Simulation summary

Q: What does HSE06 give for the (11-20) facet of rhombohedral Mg4CdTe5 (#160) (thickness t = 9.1 Å)?
A: The VBM depth below vacuum is 6.22 eV.

Q: What does r²SCAN give for cubic PdSn2 (#225) (remark: metallic, and in good metals electrons carry most of the heat)?
A: The electronic heat conductivity λ_e at 300 K by the Wiedemann–Franz–Lorenz law is 61 W/(m K), the Pugh's ratio B/G is 3.70, the speed of sound (longitudinal) is 3.83 km/s, the shear wave velocity is 1.71 km/s, the average elastic wave velocity v_m is 1.93 km/s, the θ_D is 203 K and the glass limit of κ_lat is 0.50 W/(m K).
Measurements on PdSn2 (tetragonal, I41/acd) find a Debye temperature of 172.2 K (calorimetric, low-temperature heat capacity).